* Hf2Pd2Ga3 (C2/m): r2SCAN calculated band gap with spin-orbit coupling 0.00 eV
* CoNi6Rh (P4/mmm): r2SCAN interband ε2 (0.5 eV) 62, interband ε2 (0.75 eV) 40, interband ε2 (1 eV) 38, interband ε2 (1.25 eV) 42, interband ε2 (1.5 eV) 33, interband ε2 (2 eV) 26
* CuMn4S8 (F-43m): HSE06 calculated gap of one spin 1.57 eV
* C18H20N6O10 (#5): HSE06 calculated band gap 2.88 eV
* Au1 S2 Ta14 (#148), (0001) surface, top layer Ta3S, then Ta: r2SCAN surface energy 2.50 J/m²
* Li2 Pm1 Tb1 Te4 (#10): r2SCAN+rVV10 (remark: 4f levels left out) energy above hull 0.0 meV/atom, density 5.91 g/cm³, formation energy with spin-orbit coupling -1.515 eV/atom
* Br1 La1 O1 (#129): an estimate of Ce³⁺'s light (PBEsol ΔSCF and a learned potential's force constants) estimated Stokes shift of Ce³⁺ 0.38 eV, estimated width of each of Ce³⁺'s two emission bands at 300 K 243 meV
* Mo1 O8 V2 (#12), free carriers (electrons): r2SCAN + SOC (remark: The undoped crystal's own electrons and holes change the coefficient by 10 μV/K or more up to 10¹⁹ per cm³ at 300 K, up to 10¹⁹ at 600 K and up to 10²⁰ at 900 K, and the second set's often at heavier doping and lower temperature too. Those values hang on the gap, and on giving electrons and holes the same relaxation time. r2SCAN usually makes a gap too narrow) Seebeck coefficient at 300 K (doping 1e+18 per cm³) -185 μV/K, Seebeck coefficient at 300 K (doping 1e+19 per cm³) -176 μV/K, Seebeck coefficient at 300 K (doping 1e+20 per cm³) -47 μV/K
* CaMg9Ag3 (C2/m): r2SCAN mean Bader charge (Ca) 1.33 e, mean Bader charge (Mg) 0.99 e, mean Bader charge (Ag) -3.41 e
* orthorhombic Ba2PdF6 (100) with a rock-salt MgO (100) overlayer, fit 2: r2SCAN+rVV10 work of separation 0.560 J/m², shortest distance across 2.05 Å, interface dipole -0.00638 eV
* Cu3 Mg1 Y4 (#47): r2SCAN mean Bader basin volume (Y) 18.3 Å³, mean Bader basin volume (Mg) 19.6 Å³, mean Bader basin volume (Cu) 28.3 Å³
* GaN with an a-Al0.8Ca0.2O1.2N0.13 overlayer: r2SCAN with hybrid band edges (remark: a learned potential made the glass) hole barrier 0.774 eV
* S2 Se2 V1 Y1 (#2): r2SCAN+rVV10 elastic constant (C45) 1.1 GPa, elastic constant (C46) -2.4 GPa, elastic constant (C56) 0.5 GPa
* Ba4 Mg1 N6 Si2 (#70), barium vacancy (V_Ba), site 16g at 0.12 0.12 0.47, in the growth that favours it most: r2SCAN with HSE06 band edges (remark: further charges may be stable) formation energy with Fermi level at valence band top (charge -1) 4.26 eV, formation energy with Fermi level at valence band top (charge -2) 4.97 eV
* Be1 O1 (#223): r2SCAN bulk modulus 180 GPa [experiment: Be1 O1 (P63mc): bulk modulus = 220 GPa (room temperature or extrapolated to static limit)]
* Sc3Rh4Al (R-3m): r2SCAN permittivity at 633 nm (ε1) -3.9, permittivity at 633 nm (ε2) 12